Simulation summary

## amorphous Al62Ti38 oxide
r2SCAN+rVV10 results
remark: a learned potential made the glass
vibrational entropy at 300 K: 1.72 k_B per atom
zero-point energy: 84.7 meV/atom

## intermetallic SrCaNiGa (R3m)
r2SCAN+rVV10 results
energy above hull: 62 meV/atom
cohesive energy: 3.31 eV/atom
states at Fermi level: 0.85 per eV per atom
unenhanced Sommerfeld coefficient: 8.00 mJ/(mol K²)
density: 3.66 g/cm³

## inverse spinel Ga2MgO4 (Imma)
harmonic phonons in HSE06 (as a correction to r2SCAN's) results
vibrational entropy at 298 K by HSE06: 106.4 J/(mol K)
harmonic heat capacity at 298 K by HSE06: 126.7 J/(mol K)
ratio of the lowest phonon gap's upper edge to its lower (1 if there is no gap) by HSE06: 1
highest phonon at Γ without the LO shift by HSE06: 741 cm⁻¹
most imaginary phonon (negative, or 0 if there is none) by HSE06: 0 cm⁻¹
lowest optical phonon at Γ (negative if imaginary) by HSE06: 146 cm⁻¹
observed: Ga2MgO4 (alloy, Fd-3m): highest zone-centre phonon 752.2 cm⁻¹ (Raman)

## vanadium tin platinum sulfide VSn2PtS8 (P-3m1)
PBEsol+DMFT results
electronic heat capacity coefficient γ: 47.52 mJ/(mol K²)

## Zr2O9P2 (Cmce)
r2SCAN results
vibrational entropy (50 K): 10 J/(mol K)
vibrational entropy (100 K): 48 J/(mol K)
vibrational entropy (200 K): 135 J/(mol K)
vibrational entropy (298 K): 212 J/(mol K)
vibrational entropy (600 K): 387 J/(mol K)
vibrational entropy (1000 K): 538 J/(mol K)

## MoYON2 (P1)
r2SCAN results
energy above hull: 100 meV/atom
cohesive energy: 6.17 eV/atom
states at Fermi level: 0.25 per eV per atom
unenhanced Sommerfeld coefficient: 2.95 mJ/(mol K²)
density: 6.38 g/cm³

## intermetallic Co2FeAl (P4/mmm)
r2SCAN results
isochoric heat capacity (50 K): 8.0 J/(mol K)
isochoric heat capacity (100 K): 38.8 J/(mol K)
isochoric heat capacity (200 K): 75.6 J/(mol K)
isochoric heat capacity (298 K): 87.6 J/(mol K)
isochoric heat capacity (600 K): 96.4 J/(mol K)
isochoric heat capacity (1000 K): 98.4 J/(mol K)

## intermetallic CoNi2Ga (P4/mmm)
PBEsol+DMFT results
electronic heat capacity coefficient γ: 77.32 mJ/(mol K²)

## intermetallic Y4Co (Fdd2)
r2SCAN results
energy above hull: 69 meV/atom
cohesive energy: 4.22 eV/atom
states at Fermi level: 0.93 per eV per atom
unenhanced Sommerfeld coefficient: 11.00 mJ/(mol K²)
density: 4.67 g/cm³

## barium zinc germanide BaZnGe (P6_3/mmc)
r2SCAN results
density at 300 K: 5.44 g/cm³
static bulk modulus: 45 GPa
bulk modulus at 0 K: 45 GPa
bulk modulus at 300 K: 43 GPa
heat capacity at constant pressure at 300 K: 74.7 J/(mol K)
specific heat at 300 K: 0.271 J/(g K)

## Ti2AsN (R3m)
r2SCAN results
energy above hull: 107 meV/atom
cohesive energy: 5.65 eV/atom
states at Fermi level: 0.16 per eV per atom
unenhanced Sommerfeld coefficient: 1.48 mJ/(mol K²)
density: 5.98 g/cm³

## CaLaCoCu (C2)
PBEsol+DMFT results
electronic heat capacity coefficient γ: 9.212 mJ/(mol K²)

## ilmenite-type BiNaO3
r2SCAN results
isochoric heat capacity (50 K): 19.0 J/(mol K)
isochoric heat capacity (100 K): 47.0 J/(mol K)
isochoric heat capacity (200 K): 83.0 J/(mol K)
isochoric heat capacity (298 K): 101.0 J/(mol K)
isochoric heat capacity (600 K): 117.5 J/(mol K)
isochoric heat capacity (1000 K): 122.0 J/(mol K)

## Y4GaI5 (C2/m)
r2SCAN+rVV10 results
energy above hull: 4 meV/atom
cohesive energy: 4.08 eV/atom
states at Fermi level: 0.45 per eV per atom
unenhanced Sommerfeld coefficient: 10.7 mJ/(mol K²)
density: 5.25 g/cm³
formation energy with spin-orbit coupling: -1.297 eV/atom

## intermetallic Mg7Rh2In2 (Immm)
r2SCAN results
energy above hull: 57 meV/atom
cohesive energy: 2.80 eV/atom
states at Fermi level: 0.33 per eV per atom
unenhanced Sommerfeld coefficient: 8.7 mJ/(mol K²)
density: 4.64 g/cm³

## magnesium cadmium sulfide Mg3CdS4 (Cmmm)
r2SCAN+rVV10, harmonic results
ratio of the lowest phonon gap's upper edge to its lower (1 if there is no gap) by r2SCAN: 1
zero-point energy by r2SCAN: 38.3 meV per atom
vibrational entropy at 298 K by r2SCAN: 224.8 J/(mol K)

## intermetallic MnCu2Au6 (C2/m)
r2SCAN results
energy above hull: 37 meV/atom
cohesive energy: 3.60 eV/atom
states at Fermi level: 0.29 per eV per atom
unenhanced Sommerfeld coefficient: 6.12 mJ/(mol K²)
density: 15.68 g/cm³
formation energy with spin-orbit coupling: -0.108 eV/atom

## iron gallium silicide FeGaSi2 (Cmcm)
PBEsol+DMFT results
electronic heat capacity coefficient γ: 4.484 mJ/(mol K²)

## Hf3ZrFe4 (P4/mmm), (110) surface, 4.4 Å film
PBEsol+DMFT results
electronic heat capacity coefficient γ: 60.384 mJ/(mol K²)

## RuCu2GdSr2O8 (P4/mbm)
r2SCAN+U results
energy above hull: 15 meV/atom
states at Fermi level: 0.06 per eV per atom
unenhanced Sommerfeld coefficient: 1.8 mJ/(mol K²)
density: 6.71 g/cm³

## intermetallic Mg8RhSn2 (Immm)
r2SCAN results
energy above hull: 54 meV/atom
cohesive energy: 2.55 eV/atom
states at Fermi level: 0.33 per eV per atom
unenhanced Sommerfeld coefficient: 8.5 mJ/(mol K²)
density: 3.80 g/cm³
formation energy with spin-orbit coupling: -0.221 eV/atom

## intermetallic Ti3Ni2Pt (P2/m)
r2SCAN results
energy above hull: 60 meV/atom
cohesive energy: 5.41 eV/atom
states at Fermi level: 0.81 per eV per atom
unenhanced Sommerfeld coefficient: 11.46 mJ/(mol K²)
density: 8.97 g/cm³
formation energy with spin-orbit coupling: -0.571 eV/atom

## Nb2Co3Zn (P63/mmc)
r2SCAN results
energy above hull: 68 meV/atom
cohesive energy: 4.85 eV/atom
states at Fermi level: 0.90 per eV per atom
unenhanced Sommerfeld coefficient: 12.66 mJ/(mol K²)
density: 8.73 g/cm³

## lanthanum zinc silicide LaZn4Si3 (P4/mmm)
r2SCAN results
energy above hull: 69 meV/atom
cohesive energy: 3.25 eV/atom
states at Fermi level: 0.21 per eV per atom
unenhanced Sommerfeld coefficient: 3.92 mJ/(mol K²)
density: 5.62 g/cm³

## CsCl-type AgSc
PET-OMAD-S (machine-learned potential) results
mean linear thermal expansion coefficient at 300 K: 15.50 10⁻⁶/K
mean Grüneisen parameter at 300 K: 1.925
heat capacity at constant pressure at 300 K: 49.32 J/(mol K)
entropy at 298.15 K: 80.18 J/(mol K)

## glassy Ge0.16Te0.63Se0.21
r2SCAN+rVV10 results
remark: a learned potential made the glass
vibrational entropy at 300 K: 5.71 k_B per atom
zero-point energy: 20.7 meV/atom

## LaNi4Ge2 (I4/mcm)
r2SCAN results
energy above hull: 49 meV/atom
cohesive energy: 4.79 eV/atom
states at Fermi level: 0.55 per eV per atom
unenhanced Sommerfeld coefficient: 9.10 mJ/(mol K²)
density: 8.41 g/cm³

## intermetallic SrMg2Pd (Cmcm)
r2SCAN results
isochoric heat capacity (50 K): 37.6 J/(mol K)
isochoric heat capacity (100 K): 70.4 J/(mol K)
isochoric heat capacity (200 K): 90.4 J/(mol K)
isochoric heat capacity (298 K): 95.2 J/(mol K)
isochoric heat capacity (600 K): 98.8 J/(mol K)
isochoric heat capacity (1000 K): 99.2 J/(mol K)

## Ga2Te3 (Cc)
PET-OMAD-S (machine-learned potential) results
lowest optical phonon at the zone centre (negative if imaginary): 35.72 cm⁻¹
mean linear thermal expansion coefficient at 300 K: 18.65 10⁻⁶/K
mean Grüneisen parameter at 300 K: 1.142
heat capacity at constant pressure at 300 K: 122.60 J/(mol K)
entropy at 298.15 K: 216.50 J/(mol K)
observed: Ga2Te3 (F-43m): linear thermal expansion coefficient 8.3 10⁻⁶/K (300 K), standard entropy 222.59 J/(mol K) (298 K); Ga2Te3 (cubic zinc blende with disordered cation vacancies, F-43m): heat capacity 125.1 J/(mol K) (powder, 298 K, Tian-Calvet and relaxation calorimetry)

## Au2GeP2 (C2/m)
r2SCAN results
energy above hull: 71 meV/atom
cohesive energy: 3.60 eV/atom
states at Fermi level: 0.31 per eV per atom
unenhanced Sommerfeld coefficient: 3.60 mJ/(mol K²)
density: 9.05 g/cm³
formation energy with spin-orbit coupling: -0.106 eV/atom

## Sr3Mg3Ga8 (Immm)
r2SCAN results
energy above hull: 32 meV/atom
cohesive energy: 2.80 eV/atom
states at Fermi level: 0.27 per eV per atom
unenhanced Sommerfeld coefficient: 9.0 mJ/(mol K²)
density: 4.80 g/cm³

## ScMg2Ga3 (P4/mmm)
r2SCAN results
energy above hull: 104 meV/atom
cohesive energy: 2.95 eV/atom
states at Fermi level: 0.36 per eV per atom
unenhanced Sommerfeld coefficient: 5.16 mJ/(mol K²)
density: 4.54 g/cm³